crystal	space group	case	theory	remark	mean atomic volume [Å3/atom]	experimental value
Ho4BS3	R-3m, No. 166	-	LDA	-	19	-
Sc2YAlN4	P4mm, No. 99	-	HSE06	-	12	-
B5N4P	I-4	-	r2SCAN+D4	-	7	-
CdZnTeSe	I2_12_12_1, No. 24	-	r2SCAN+rVV10	-	28	-
Hf2Zr2RuRh3	Amm2, No. 38	1 + 1 superlattice	GGA-PBEsol	-	17	-
ZnTi2Se4	Fd-3m	-	r²SCAN	-	22	-
Li2HfF6	P-31m, No. 162	at 6 GPa	PET-OMAD-S (machine-learned potential)	-	10	Li2HfF6 (P-31m) at ambient pressure: volume = 11.06 Å³/atom (293 K, diffraction)
HfCdZn4	P4/mmm, No. 123	-	r²SCAN	-	16	-
RuCo2NiAl4	P4/mmm, No. 123	-2.4% biaxial strain in the (100) plane	r²SCAN	doubtful	12	-
TiAlC2	P4/mmm, No. 123	-	GGA-PBEsol	-	10	-
CsTlHg2Sb2	P-3m1, No. 164	-	r²SCAN	-	36	-
Ca4H6BrCl	C2/m	+3% uniaxial strain along [010]	SevenNet-0 (machine-learned potential)	-	15	-